At the PET-OMat-S (machine-learned potential) level, UPdIn [P-62m] shows a mean atomic volume of 22.2 Å^3/atom.
According to r2SCAN, Ga3BN4 [Pmn2_1] has a magnetic moment per atom of 0.00 μ_B/atom.
According to PBEsol, GaAl4P4N [P1] has an estimated Vickers hardness (empirical correlation) of 8.097 GPa, a longitudinal wave velocity of the polycrystalline aggregate of 7.671 km s⁻¹, a transverse sound velocity v_t of the polycrystalline aggregate of 4.282 km s⁻¹ and a Debye temperature from elastic wave velocities of 542.4 K.
At the r²SCAN+U level, NiAl2O4 [P4122] shows an electron effective mass m* of 6.60 m_e.
At the r²SCAN+rVV10 shifted to the HSE06 gap level, KCaTbBr6 [P-31c] shows a RI at 589 nm (polarization ⊥ c) of 1.78 and a refractive index for 589 nm light polarised parallel to the c-axis of 1.77.
According to SCAN+rVV10, Al6N2P3As [P3m1] (+1% biaxial strain in the (0001) plane) has an energy relative to the unstrained structure of 2.096 meV per atom and a half-trace of the in-plane stress tensor (compression negative) of 1.996 GPa.
According to r²SCAN+rVV10, C18H20N2O4S2 [P-1] has a mean atomic volume of 9.3 Å^3/atom. Experimentally, C18H20N2O4S2 (P-1) has a volume of 10.05 Å³/atom (293 K, diffraction).
At the r2SCAN level, Ca2Ir3PdSi4 [P-4m2] shows a Pd quadrupolar coupling constant C_Q (absolute value) of 105 MHz and a Pd NQR frequency ν_NQR (highest line) of 31.4 MHz.
According to PET-OMat-S (machine-learned potential), Ta2CrTiMn2 [C2/m] has a VRH shear modulus G of 71.44 GPa, an aggregate Young's modulus Y (VRH) of 192.6 GPa, a Poisson's ratio (Voigt–Reuss–Hill average) of 0.348, a longitudinal wave velocity of the polycrystalline aggregate of 5.253 km s⁻¹, a transverse sound velocity v_t of the polycrystalline aggregate of 2.536 km s⁻¹ and a Debye temperature from elastic wave velocities of 350.1 K.
According to r²SCAN+rVV10, β-ZrMo2O8 (001) with a WC-type MoP (10-10) overlayer has a smallest cross-interface atomic separation of 1.62 Å and an interfacial dipole of 0.0351 eV.
According to r2SCAN, WIr on top of ZnS (001) has a γ_int of 1.75 J m⁻².
At the r2SCAN level, α-quartz-type AlPO4 (remark: signs depend on the cell's orientation) shows a clamped-ion electro-optic coefficient r11 of -0.25 pm/V and a clamped-ion electro-optic coefficient r41 of 0.00 pm/V.
According to HSE06, Ba5Sb2OSe(001) [P4/mmm] (Ba termination above Sb, from the bulk band edges) has a surface electron affinity (EA) of 2.10 eV.
According to r2SCAN, Nb2Mn [I4/mmm] has a formation energy from the elements of 0.06 eV atom⁻¹.
According to r2SCAN, Y3NiGe3 [C2/m] has an unscreened plasma energy of the conduction electrons of 2.38 eV, a minimum Drude plasma frequency over polarization directions of 2.24 eV, a lowest plasmon frequency of 15.26 eV, a solar absorptivity of the opaque material of 52 %, a T_vis of a 10 nm film of 32 % and a spectral width of the indefinite-permittivity range of 0.00 eV.
According to r2SCAN, SrAu5Al2 [Immm] has a 4d-projected local density of states at the Fermi level per eV per strontium atom of 0.42, a 5d-projected local density of states at the Fermi level per eV per gold atom of 0.078 and a 3p-projected local density of states at the Fermi level per eV per aluminum atom of 0.46.
At the r²SCAN with HSE06 band edges level, the V_Si defect in GeSiS4 [I-4] (remark: further charges may be stable) shows a (+2/0) defect level above the top of the valence band of 0.94 eV, a (+2/0) defect level below the bottom of the conduction band of 2.64 eV, a (0/-2) defect level above the top of the valence band of 2.56 eV and a (0/-2) defect level below the bottom of the conduction band of 1.02 eV.
According to r²SCAN+rVV10, cubic TiC (100) with a cubic HfO2 (110) (distorted by relaxation) overlayer (remark: an idealized interface; this method failed its lab check) has a clamped-ion inverse interface capacitance of 3.5 m²/F and an additional equivalent oxide thickness (EOT) with clamped ions of 1.2 Å.
At the r²SCAN+rVV10 level, a substitutionally disordered alloy of Pb0.875Cr0.125S [Fm-3m] shows an average magnitude of the local Cr spin moment (atomic spheres) of 3.46 μB.
According to r2SCAN, Hf2MoIr [P4/mmm] has a C_abs/V of a small sphere in water (400–700 nm) of 11 μm²/μm³ and a C_abs/V of a small sphere in water (700–1350 nm) of 5.4 μm²/μm³.
At the r2SCAN level, Mg4HfPd5 [P4/mmm] shows a reflectance (λ = 450 nm) of 47 %, a reflectance (λ = 550 nm) of 59 %, a reflectance (λ = 633 nm) of 66 % and a reflectance (λ = 650 nm) of 67 %.
At the r2SCAN level, V5MnSi2 [P-4m2] shows a calculated E_g of 0.00 eV.
According to r²SCAN+rVV10, the (101) surface of anti-Ruddlesden–Popper Ba4As2O [I4/mmm] (ending in half a plane of BaO over Ba, from the bulk band edges) has a valence band maximum below the vacuum level of 2.22 eV.
According to r²SCAN+rVV10 shifted to the HSE06 gap, C5H13N3O5 [P2_1] has a photon energy at which the direct absorption coefficient reaches 1 μm⁻¹ of 5.97 eV, a calculated absorption onset relative to the band gap of 0.43 eV, a photon energy at which the direct absorption coefficient reaches 10 μm⁻¹ of 6.92 eV, an α_dir(589 nm) of 0.00 per μm and an ideal solar cell efficiency for a 0.5 μm thick absorber with direct absorption only of 0.0 %.